First-principles data

formula & space group & case & observed & functional & result \\
\hline
intermetallic WAu$_{4}$ & I4/m & - & - & r2SCAN meta-GGA & a 6.383 Å; unit cell dimension c 4.172 Å; ρ 18.99 g/cm3; mean nearest-neighbour (NN) spacing 2.829 Å \\
Ta2PdSe6 & C2/m & - & - & r2SCAN+rVV10 & electric field gradient V$_{zz}$ at Ta -10.9 ×10²¹ V/m²; Ta quadrupolar asymmetry parameter η$_{Q}$ 0.99; magnitude of the Ta quadrupole coupling constant 834 MHz; highest pure quadrupole resonance frequency of tantalum 160 MHz \\
NiSi$_{3}$P$_{4}$ & I-42m & - & - & r2SCAN meta-GGA & calculated minimum direct energy gap 0.63 eV \\
nickel molybdenum hydride (NiMoH$_{6}$) & R-3m & - & - & HSE06 hybrid DFT & ΔH$_{f}$ 0.38 eV per atom \\
intermetallic FePd$_{3}$Au$_{2}$ & Cmmm & - & - & r2SCAN meta-GGA & plasma energy ħω_p 5.13 eV; Fermi-surface rms average of v$_{F}$ 6.20 ×10⁵ m/s; ρ$_{0λ}$ product 14.4 ×10⁻¹⁶ Ω m²; smallest principal plasma frequency 5.06 eV; Drude plasma energy (maximum over directions) 5.19 eV; ρ × λ (best axis) 13.3 ×10⁻¹⁶ Ω m² \\
cobalt copper selenide (Co$_{4}$CuSe$_{8}$) & F-43m & uniaxial strain ∥ [001]: +2.4%, transverse dimensions constant & - & r2SCAN meta-GGA & D(E) averaged from about 0.4 eV below to about 0.4 eV above E$_{F}$ 0.533 states/eV per atom; E$_{strained}$ − E$_{unstrained}$ 3.133 meV/atom; uniaxial tensile stress (negative in compression) 2.333 GPa \\
intermetallic Fe$_{2}$Rh$_{3}$Ir$_{3}$ & Pmmm & - & - & r2SCAN meta-GGA & d$_{NN}$(Fe–Ir) 2.67 Å; minimum Rh–Rh interatomic distance 2.67 Å; minimum Ir–Ir interatomic distance 2.68 Å \\
potassium indium telluride (KInTe$_{2}$) & I4/mcm & - & volume = 33.78 Å³/atom (296 K, diffraction) & r2SCAN+rVV10 & volume per atom 34.1 A^3/atom \\